Na$_{3}$GaSn$_{3}$S$_{8}$ (sodium gallium tin sulfide) (R$\bar{3}$m)
functional: DFT (r2SCAN)
formation energy: -0.80 eV per atom

Cd$_{2}$InN (cadmium indium nitride) (P6$_{3}$/mmc)
functional: rMS-RPBEl
formation energy: 0.55 eV per atom

PtCu$_{3}$ intermetallic (Pm$\bar{3}$m)
functional: LAK
formation energy: -0.18 eV per atom
measured: formation enthalpy -43.2 kJ/mol, or -0.112 eV per atom

InSb$_{2}$Se (P$\bar{1}$)
functional: DFT (PBEsol)
formation energy: -0.16 eV per atom

BaMg$_{2}$AuIn intermetallic (I4mm)
functional: DFT (r2SCAN)
formation energy: -0.49 eV per atom

AuNCO (Cmcm)
functional: TPSS
remark: doubtful: it includes the strain energy of another functional's geometry
formation energy: 0.45 eV per atom

Pt$_{3}$S$_{2}$ (platinum sulfide) (Immm)
functional: r2SCAN+rVV10
formation energy: -0.23 eV per atom

BeAu2SiTe4 (I-42m)
functional: DFT (r2SCAN)
formation energy: -0.08 eV per atom

MoCu$_{6}$ intermetallic (P$\bar{1}$)
functional: DFT (r2SCAN)
formation energy: 0.04 eV per atom

Sc2AlInO6 (P21/c)
functional: SevenNet-0+D3(BJ) (machine-learned potential)
formation energy: -2.96 eV per atom

CuInSn intermetallic (R$\bar{3}$m)
functional: PET-OMat-S (machine-learned potential)
formation energy: 0.07 eV per atom

KMg4Bi3 (P4/mmm)
functional: PET-MAD-S 1.6+D3(BJ) (machine-learned potential)
formation energy: -0.48 eV per atom